DFT results

Crystal & Symmetry & System & Method & Remark & Result & lab value \\
\hline
Ge$_4$S$_7$O & Cm & - & rVV10 & doubtful: the cell and its end members may not have kept one structure & excess enthalpy over a mechanical mixture of P63mc GeS$_2$ and P63mc GeO$_2$ 65.35 meV/atom & - \\
InZn$_2$AuSb$_8$ & P2$_1$ & temperature: 600, bands: hse06, carriers: holes, doping: 19 & AMSET without the carriers' screening of phonons (r2SCAN's bands fitted to HSE06's, with spin-orbit coupling) & - & polar optical phonon scattering rate of holes in the pure crystal at 600 K 14.3 per ps; AMSET-predicted Seebeck coefficient α at n$_h$ = 10¹⁹ cm⁻³ and T = 600 K 315 μV K⁻¹ & - \\
Pt$_5$RhMn$_2$ & Pbam & - & DFT-r2SCAN & - & DOS at E$_F$ 0.71 per eV per atom & - \\
AlIn$_5$Co$_6$ & Cmmm & - & MACE-MPA-0 (machine-learned potential) & - & Hill-averaged shear modulus G$_H$ 61.47 GPa; Hill-averaged Young's modulus 159.7 GPa; ν$_H$ 0.299; speed of sound (longitudinal, polycrystalline) 4.883 km s⁻¹; S-wave velocity of the polycrystalline material 2.616 km s⁻¹; Θ$_D$ (elastic) 355.0 K & - \\
OsY$_3$O$_7$ & C222$_1$ & - & DFT-r2SCAN & - & binding energy per atom relative to free atoms (SOC included) 6.69 eV/atom & - \\
β-TeO$_3$ & - & (10$\bar{1}$0)-oriented surface, 4.3 Å film & HISS & doubtful: the cells may differ in a second way, such as a distortion that only some of them made, so their differences needn't come from the stated change & computed energy gap 4.2 eV & bulk TeO3 (VF3-type rhombohedral (phase I, beta-TeO3), R-3c): band gap = 3.25 eV (powder) \\
WAl$_2$O$_5$ & P$\bar{1}$ & - & DFT-HSE06 & - & formation energy from the elements -2.6 eV/atom & - \\
Pt(001)/GaN(0001) interface with Mg on the Ga site & - & 0.71×10¹⁴ per cm² & DFT-r2SCAN & an idealized interface; this method failed its lab check on Si and Ge & change in electron barrier height upon doping 0.11 eV & - \\